Calculated properties

A magnesium-on-cadmium antisite in Cd1 Mg2 S3 (Fdd2, #43) was studied in HSE, where its transition level above valence band (+2/0) equals 0.07 eV and its transition level below conduction band (+2/0) equals 3.50 eV.

Within HSE, weberite-type La₃NbO₇ (Pnma, #62) (remark: doubtful) is found to have an electron effective mass of 1.62 electron masses.

Within r²SCAN, tarbuttite (zinc hydroxyphosphate) (T/K = 300) is found to have a lattice thermal conductivity of 3.5 W/(m K), an isotopically pure lattice thermal conductivity of 3.5 W/(m K), a lattice thermal conductivity in 100 nm grains of 2.3 W/(m K), a lattice thermal diffusivity of 1.4 mm²/s, an isochoric heat capacity of 2.49 MJ/(m³ K) and a heat capacity weighted anharmonic linewidth percent of frequency of 3.4.

Hf3 S1 Se1 Te4 (P3m1, #156) (under 4 GPa pressure) was studied in rev-vdW-DF2, where its volume equals 25 Å³ per atom.

C₄H₉NO₂Se (P-1, #2) was studied in HSE06+D3(BJ), where its computed smallest direct gap equals 5.213 eV and its hole mass (harmonic mean over directions) equals 2.535 m_e.

Sb3 Sc2 Y3 (P6₃/mcm, #193) was studied in r²SCAN+rVV10, where its elastic constant (C11) equals 148 GPa, its elastic constant (C12) equals 61.8 GPa, its elastic constant (C13) equals 24.4 GPa, its elastic constant (C33) equals 155 GPa and its elastic constant (C44) equals 40.0 GPa.

Within HSE, Cu1 Ga1 Ge1 S4 (I-4, #82) is found to have a computed least direct gap of 2.75 eV and a computed band gap with spin-orbit coupling of 2.74 eV.

Within r²SCAN, Cr1 Fe2 Ni1 (I4/mmm, #139) is found to have a states at the Fermi level of 0.54 per eV per atom.

NaPu(PO4)2 (C2/m) was studied in HSE, where its computed least direct gap equals 2.03 eV.

Within r²SCAN, Cd1 S1 Se4 Zn4 (Imm2, #44) is found to have an elastic constant (C44) of 37.8 GPa, an elastic constant (C55) of 37.0 GPa and an elastic constant (C66) of 16.3 GPa.

Within r²SCAN, La2Cu2O5 (C2/m) is found to have a mean on site force constant (La) of 182 N/m, a mean on site force constant (Cu) of 220 N/m and a mean on site force constant (O) of 141 N/m.

C₆H₆Cl₃N₃O₂ (P2₁/c, #14) was studied in r²SCAN+rVV10, where its volume equals 12 Å³ per atom. Experiment gives C6H6Cl3N3O2 (P21/c) a volume of 12.80 Å³/atom (298 K, diffraction).

As6 Cs3 Pa2 U1 (C2/m, #12) was studied in r²SCAN+rVV10, where its energy above hull equals 23 meV/atom, its cohesive energy equals 4.30 eV/atom, its density equals 6.55 g/cm³ and its formation energy with spin-orbit coupling equals -0.950 eV/atom.

Within r²SCAN, In2 Ir3 S2 (R-3m, #166) is found to have an absorption of a small sphere in water (400 to 700 nm) of 14 μm²/μm³ and an absorption of a small sphere in water (700 to 1350 nm) of 2.9 μm²/μm³.

Within r²SCANh, Cu2MgSnS4 (I-42m) is found to have a formation energy of -0.8 eV per atom.

Within r²SCAN+rVV10, InP(110) covered by RbO(001) is found to have a work of separation of 0.360 J/m², a shortest distance across of 3.49 Å and an interface dipole of -2.64 eV.